First-principles data

| Formula | Space group | Case | Functional | Remark | Result | observed |
|---|---|---|---|---|---|---|
| La₃BeInS₇ | P6₃, No. 173 | (101̄1) surface, LaS-terminated, with S and S beneath and, on the other side, In-terminated, with BeS beneath | r2SCAN | - | mean surface energy 0.57 J/m²; mean tensile surface stress averaged over directions -0.1 N/m | - |
| Y₄SnSb₂Se | P2/m, No. 10 | - | r2SCAN+rVV10 | - | plasma frequency 2.07 eV; rms Fermi velocity 5.71 ×10⁵ m/s; resistivity times mean free path 69.7 ×10⁻¹⁶ Ω m²; lowest plasma frequency 1.82 eV; highest plasma frequency 2.33 eV; resistivity times mean free path along best axis 60.9 ×10⁻¹⁶ Ω m² | - |
| VIr₂Pd | Ama2, No. 40 | - | r2SCAN | - | field gradient Vzz (V) 2.72 ×10²¹ V/m²; field gradient's asymmetry (V) 0.57; quadrupole coupling size (V) 3.42 MHz; highest NQR line (V) 0.708 MHz; field gradient Vzz (Pd) 2.26 ×10²¹ V/m² | - |
| Ge₉Si₅ | Cm, No. 8 | P(Si) center (site 2 of 5), 1/15 substitution | r2SCAN | - | substitution energy 0.69 eV | - |
| MgNd₂Ni₂ | P4/mbm, No. 127 | (1 0 0) surface, 3.7 Å thick film | r2SCAN | - | net magnetic moment 1.52 μB/atom | - |
| β-SnS | Cmcm | - | HSE06 | - | calculated band gap 0.56 eV | SnS (alpha-SnS, orthorhombic Pnma): band gap = 1.05 eV |
| CeNdBr₅ | P2₁/m, No. 11 | - | r2SCAN+rVV10 | 4f levels left out | energy above hull 0.0 meV/atom; density 5.22 g/cm³; net moment without the 4f moments of Nd 2 μB per formula unit | - |
| Hg₂Zn₃SSe₄ | R3m, No. 160 | in the unit cell of Cd₂Zn₃SSe₄ | HSE06 | - | calculated band gap 0.95 eV | - |
| rock-salt scandium monosulfide | Fm3̄m, No. 225 | +1.2% strain applied along the [110] axis | PBEsol | without LO-TO splitting | highest zone-center phonon frequency 327 cm-1 | - |
| Co₃Se₄O₁₀Cl₂ | C2/m, No. 12 | - | r2SCAN+U | - | electrons per atom (filled shells, O 2p) 4.8; band centre from the valence band top (filled shells, O 2p) -3.26 eV | - |
| CoRhAl2 | P4/mmm | - | r2SCAN | - | largest spin moment within a sphere 1.01 μB | - |
| zinc-blende ZnS | F-43m | - | SCAN | - | elastic constant C33 114 GPa; elastic constant C44 50.2 GPa; elastic constant C66 50.2 GPa | C44 = 46.13 GPa (cubic, single crystal, 298 K, constant E) |